{"formula": "Ca1 Ge2 Pt1 Rh1", "sg": "I-4m2", "xc": "r2SCAN", "principal EFG component Vzz at the Ge site [×10²¹ V/m²]": 2.83, "ηQ(Ge)": 0.97, "Ge quadrupolar coupling constant CQ (absolute value) [MHz]": 13.4, "highest Ge NQR frequency [MHz]": 2.06}
{"formula": "Hf1 Pt1 S8 Sn2", "sg": "P3m1", "case": "neutral Sn-site vacancy (V_Sn) (site 1 of 2), 36 atoms per supercell", "xc": "r²SCAN+rVV10", "mean outward displacement of first-shell atoms from the defect site [Å]": -0.245, "greatest distance moved by any host atom [Å]": 1.941}
{"formula": "Nb2CuZn", "sg": "P4/mmm", "xc": "r2SCAN", "ρ × λ (worst axis) [×10⁻¹⁶ Ω m²]": 13.5}
{"formula": "PbNiMo2O8", "sg": "P-3m1", "xc": "r²SCAN+U", "density-of-states mass of conduction electrons [m_0]": 3.3, "effective density of states at the conduction band edge at 300 K [per cm³]": 1.5e+20, "separation between the lowest conduction band and the next one of the same spin [eV]": 0.00, "opposite-spin CB edge relative to the overall CB minimum [eV]": 0.05, "effective mass of holes [m_0]": 4.9, "valence band DOS mass [m_0]": 2.7}
{"formula": "Cd1 Mn1 Te3 Zn1", "sg": "Imm2", "xc": "r²SCAN+rVV10", "electron effective mass along a [m_0]": 0.24, "electron effective mass along the b axis [m_0]": 0.28, "electron effective mass along c [m_0]": 0.33}
{"formula": "Li3 N4 W2", "sg": "P-6m2", "xc": "r2SCAN", "remark": "the magnetic order is undecided", "maximum local moment m_max [μB]": 0.16, "magnetisation μ0M [T]": 0.03, "abs(P(EF)) [%]": 28, "FM stabilisation energy against the most favourable competing order [meV per magnetic atom]": 4}
{"formula": "amorphous Ge50Si6Sb14S30 (at.%)", "xc": "r²SCAN+rVV10", "remark": "a learned potential made the glass", "constant-volume specific heat (harmonic approximation, 500 K) [J/g·K]": 0.373, "constant-volume specific heat (harmonic approximation, 600 K) [J/g·K]": 0.376}
{"formula": "pyrite-type RuTe2", "case": "under 1 GPa", "xc": "r2SCAN", "theoretical band gap Eg [eV]": 0.26, "experiment": "RuTe2 (Pa-3) at ambient pressure: band gap = 0.39 eV (single crystal, optical absorption)"}
{"formula": "Y4Ni3Al", "sg": "Pmm2", "xc": "r2SCAN", "mean atomic volume [Å3/atom]": 21.2}
{"formula": "Al1 H1 O4 Sr3", "sg": "I4/mcm", "xc": "an estimate of Ce³⁺'s light (PBEsol ΔSCF and a learned potential's force constants)", "estimated Ce³⁺ Stokes shift [eV]": 0.19, "estimated FWHM of each of the two Ce³⁺ emission bands at 300 K [meV]": 210}
{"formula": "O7 Si2 Sr1 Ti1", "sg": "Cmcm", "case": "+0.75% [001] uniaxial strain", "xc": "HSE06", "theoretical band gap Eg [eV]": 5.81}
{"formula": "Ba3 Mg1 S6 U1", "sg": "R-3c", "case": "calculated at 600 K", "xc": "r²SCAN+rVV10", "phonon frequency at which cumulative κ_lat reaches 50% of the total [cm^-1]": 35, "phonon frequency at which cumulative κ_lat reaches 90% of the total [cm^-1]": 94}
{"formula": "O3 Sb2", "sg": "P21/c", "xc": "HSE06", "theoretical band gap Eg [eV]": 3.83, "experiment": "O3 Sb2 (phase not stated): band gap = 4.2 eV"}
{"formula": "Ca2 Cu2 Sn3", "sg": "Cmcm", "xc": "r2SCAN", "DOS at the Fermi level (SOC included) [per eV per atom]": 0.36}
{"formula": "Ba2 H2 Se1", "sg": "I4/mmm", "xc": "HSE06", "E_form [eV/atom]": -1.22}
{"formula": "ordered MgP0.5As1.5", "sg": "Cmc21", "xc": "r²SCANh", "mean atomic volume [Å3/atom]": 24.2}